According to DFT-r2SCAN, Sr2Pd4Sn3 in Cmce has a DOS at EF of 0.43 per eV per atom. According to SevenNet-l3i5 (machine-learned potential), NaZrPO5 in C2/c has a minimum optical phonon frequency ω_min at the Γ point (imaginary modes negative) of -29.62 1/cm. In experiments on Co3Sn2S2 (R-3m), the saturation moment per atom is 0.1243 μB (powder, magnetisation). At the optB88-vdW level, Co3Sn2S2 in R-3m shows a net magnetic moment μ of 0.1 μ_B/atom. At the DFT-r2SCAN level, La3Ni2Rh4 in P-1 shows a DOS at EF of 0.59 per eV per atom. At the r2SCAN+rVV10 level, GeHF5 in Cc shows a ΔHf of -2.3 eV/atom. According to DD-RSH-CAM, U-site Nb in Tm6UO12 in R-3 (remark: 4f levels left out) has a (+1/0) donor level above the valence band of 1.77 eV, a (+1/0) donor level below the conduction band of 3.53 eV, a (0/-1) acceptor level above the valence band of 1.89 eV and a (0/-1) acceptor level below the conduction band of 3.40 eV. At the DFT-PBEsol level, Cu-site Zn in LaCuCdAs2 in P3m1 (1 out of 6) shows a ΔE_sub of 0.1 eV. According to DFT-r2SCAN, a-Mo58Ti16Al14Nb12 (at.%) (remark: a learned potential made the glass; some cells are partly ordered; not converged) has a thermoelectric power (TEP) at 300 K of 1.8 uV/K. According to DFT-r2SCAN, Ba2Au3Ga in Pmm2 has a reflectivity (450 nm) of 46 %, a reflectivity (550 nm) of 45 %, a reflectivity (633 nm) of 50 % and a reflectivity (650 nm) of 53 %. At the EV93 level, MnFe3Ni8 in Fmmm (sheared by +4.5% between the [001] and [010] axes) shows a net magnetic moment μ of 1.4 μ_B/atom. At the DFT-r2SCAN level, LiPdH in P4/mmm shows a ħω_p (intraband, unscreened) of 5.86 eV, a lowest principal unscreened plasma frequency of 5.46 eV, an interband threshold energy Eib of 1.46 eV, a solar absorptivity of the opaque material of 44 %, a VLT (10 nm film) of 45 % and a width of the energy range where the principal components of Re ε differ in sign of 0.00 eV. According to r2SCAN+rVV10 and r2SCAN, Ba3Si2As4 in C2/c has a wavenumber ν̃ of the most intense IR line of 341 1/cm, an intensity of the strongest IR band of 893 km/mol, a combined IR intensity of all vibrational modes of 2795 km/mol and a highest polar LO phonon frequency of 447 1/cm. At the DFT-r2SCAN level, CrSb2F in I4/mmm shows an atomic volume of 18 Å³ per atom. At the DFT-PBEsol level, cubic Sc3In shows a λtr (minority spin) of 0.21. According to r2SCAN+rVV10, Y3SbTe2 in P-3m1 (remark: metallic, and in good metals electrons carry most of the heat) has a Wiedemann–Franz estimate of the electron thermal conductivity in r2SCAN at 300 K of 21 W/(m·K), a Pugh ratio (K/G) of 1.97, a longitudinal wave speed cL of 4.28 km s⁻¹, a transverse elastic wave velocity vt of 2.36 km s⁻¹, a mean sound velocity vm of 2.63 km s⁻¹, a characteristic Debye temperature Θ of 254 K and a minimum lattice contribution to the thermal conductivity of 0.53 W/(m·K). When LaFe4Sb12 (Im-3) is measured, the bulk modulus is 89 GPa (skutterudite, 298 K, 99% dense). According to r2SCANh, LaFe4Sb12 in Im-3 has a bulk modulus B0 of 64 GPa. At the DFT-r2SCAN level, a neutral C-site vacancy in Nb2CP MAX phase (C-rich chemical potentials) shows an unrelaxed defect formation energy of 1.42 eV and a change in total magnetic moment of 0.0 μ_B. According to DFT-HSE06, NaMgSbS3 in P21/m has a computed energy band gap of 1.9 eV. According to TASK, Al2GeSe in I-42d has a computed energy difference ΔEg between the smallest direct and fundamental band gaps in TASK of 0.23 eV. At the DFT-r2SCAN level, WTi3O8 in Immm shows an electronic density of states near the Fermi level (within about 0.4 eV) of 0.389 states/eV per atom, a spin polarization ratio near the Fermi energy of 57.02 % and a highest spin magnetic moment among all atomic sites of 0.589 μ_B. At the r2SCAN+rVV10 level, Rb2Sb4S7 in P21/c shows a theoretical density of 4.00 g/cc, a ΔE vs. competing phases of 6 meV/atom and a cohesive energy of the solid of 3.31 eV/atom. According to DFT-PBEsol, Ta4ReWMnCr in Pm (2 + 2 superlattice) has a computed energy band gap of 0.0 eV. According to r2SCAN+rVV10, I4/mmm La2BiO2(101) on P63/mmc BaAgSb(10-12) has a smallest cross-interface atomic separation of 2.80 angstrom and an interface dipole potential of -0.25 eV. At the r2SCAN+rVV10 level, orthorhombic Bi2TeO5(100) covered by cubic AlP(100) shows a work of interfacial separation of 1.24 J m⁻², a smallest cross-interface atomic separation of 1.79 angstrom and an interface dipole potential of 1.91 eV. According to DFT-r2SCAN, CaRhF6 in R-3 has a net magnetic moment μ of 0.1 μ_B/atom. At the r2SCAN+rVV10 level, C10H9ClN4S in P-1 shows an energy above the convex hull of 306 meV/atom, a cohesive energy of the solid of 4.84 eV/atom and a theoretical density of 1.54 g/cc. According to r2SCAN+rVV10, Hg2PaBr4 in C2/m has a magnitude of the Pa spin magnetic moment with spin-orbit coupling of 0.88 μ_B. According to revPBE+D3, BaLa2ZnO5 in I4/mcm (remark: of the electrons alone, at long wavelengths) has a refr. index of 2.19 and a Δn of 0.0282. At the PET-OMAD-S (machine-learned potential) level, AgPt in P4/nmm shows a single-crystal elastic constant C44 of 59.82 GPa, a Poisson's ratio (Voigt–Reuss–Hill average) of 0.344, a polycrystalline longitudinal sound velocity of 3.932 km s⁻¹, a polycrystalline shear wave velocity of 1.916 km s⁻¹ and an elastic Debye temperature θD of 256.0 K. According to DFT-PBEsol, YCuSSe in Cmm2 has a minimum optical phonon frequency ω_min at the Γ point (imaginary modes negative) of 41.42 1/cm. At the DFT-r2SCAN level, Sc4MgIr2Ga in R-3m shows a modulus of rigidity (G) of 44.1 GPa, a Young's modulus (Y) of 118 GPa, a Poisson's ratio of 0.33, a theoretical density of 7.58 g/cc, an inverse volume compressibility of 118 GPa and an elastic anisotropy (universal index) of 0.19. At the r2SCAN+U level, CsW(PO4)2 in C2/m shows an energy above the convex hull of 0.0 meV/atom and a theoretical density of 4.33 g/cc.